BaMgSn3 (space group #62) was studied in DFT-r2SCAN, where its formation energy equals -0.43 eV/atom.
Within DFT-r2SCAN, Cu2S (copper(I) sulfide) (space group #2) is found to have a shear modulus of 21 GPa and a Young's modulus of 55 GPa.
Within DFT-PBEsol, hexagonal close-packed titanium is found to have a bulk modulus of 118 GPa. When it is measured, the bulk modulus is 108 GPa (hcp).
LuOF (lutetium oxyfluoride) (space group #14) was studied in DFT-HSE06, where its calculated least direct gap equals 6.55 eV.
Within DFT-r2SCAN, Pd4PtGe (space group #187) (on the lattice of Co4PtGe) is found to have a calculated band gap of 0.00 eV.
ordered In0.25Ga0.25Al0.5N (space group #6) (-2.4% biaxial strain in the (010) plane) was studied in HSE06@PBE, where its calculated band gap equals 3.17 eV.
ordered Hf0.25Zr0.75Se2 (space group #164) (+0.8% biaxial strain in the (0001) plane) was studied in HSE06+D3(BJ)-ATM (remark: doubtful: the step to a band edge, which was taken from another method's bands, may not hold here), where its calculated band gap equals 0.71 eV.
Within PET-OMAD-S (machine-learned potential), Y4SeS3 (space group Pm-3m) is found to have a bulk modulus of 93 GPa.
K2PdPt (space group #51) was studied in optB86b-vdW, where its density equals 5.11 g/cm³, its energy above competing phases equals 204 meV/atom and its states at Fermi level equals 0.63 per eV per atom.
Within DFT-r2SCAN, ThPaTc2 (space group Fm-3m) is found to have a density of 12.77 g/cm³, a cohesive energy of 6.27 eV/atom and a states at Fermi level of 0.79 per eV per atom.
RaPb2F6 (space group Immm) was studied in DFT-HSE06, where its net magnetic moment equals 0.00 μB/atom.
Rb2ZnTiO4 (space group #82) was studied in DD-RSH-CAM with spin-orbit coupling, where its calculated band gap equals 7.26 eV.
ScNi4B2 (space group #15) was studied in DFT-r2SCAN, where its density equals 6.62 g/cm³, its energy above competing phases equals 271 meV/atom, its cohesive energy equals 5.24 eV/atom and its states at Fermi level equals 0.45 per eV per atom.
Within DFT-r2SCAN, Pb3TiO6 (space group #8) is found to have an electronic permittivity of 5.74, a lowest optical vibration at Γ of 29 cm⁻¹, a highest vibration at Γ, with the longitudinal shift of 852 cm⁻¹ and a mean frequency of the polar vibrations of 36 cm⁻¹.
Within DFT-PBEsol, ZnTe (zinc telluride) (at 0.5 GPa) is found to have a volume of 27.7 Å³/atom. In experiments on ZnTe (F-43m) at ambient pressure, the volume is 28.22 Å³/atom (diffraction).
Ge5H2I2 (space group #164) was studied in G₀W₀@r2SCAN (with r2SCAN's spin-orbit coupling added), where its calculated least direct gap by G0W0 with spin-orbit coupling equals 1.29 eV and its calculated excess of the least direct gap over the band gap by G0W0 with spin-orbit coupling equals 0.00 eV.
Within linear response in PBEsol, CuTlInGa3 (space group #129) is found to have an electron-phonon coupling λ of 0.78.
Within SevenNet-0 (machine-learned potential), cubic rhenium trioxide is found to have a lowest optical phonon at the zone centre (negative if imaginary) of 117.8 cm⁻¹.
Na3MgSbTe (space group #129) was studied in r2SCAN+rVV10, where its density equals 3.19 g/cm³, its energy above competing phases equals 17 meV/atom and its cohesive energy equals 2.61 eV/atom.
CaTa2O6 (calcium metatantalate) (space group #162) was studied in DFT-HSE06, where its calculated least direct gap equals 5.87 eV and its calculated band gap with spin-orbit coupling equals 5.84 eV. As measured, CaTa2O6 (phase not stated) has a band gap of 4.0 eV.
LuIr2B2 (space group P4/nmm) (no spin) was studied in DFT-r2SCAN, where its volume equals 13.0 Å³/atom.
Mn4Bi3As (space group P-6m2) was studied in DFT-r2SCAN (remark: the magnetic order is undecided), where its largest atomic moment equals 4.05 μB, its magnetisation equals 0.00 T, its size of the spin polarisation at Fermi level equals 0.0 % and its lead of parallel spins over the best other order equals -1 meV per magnetic atom.
Within DFT-PBE, Cd_In (next to 3 P and 1 Sb) in ordered In0.5Al0.5P0.5Sb0.375As0.125 (space group #160) (1 in 8) is found to have a calculated gap between filled and empty levels of 0.000 eV.
GaAl2P2As (space group #119) was studied in mBJ (remark: doubtful), where its mean electron effective mass equals 0.39 m_e.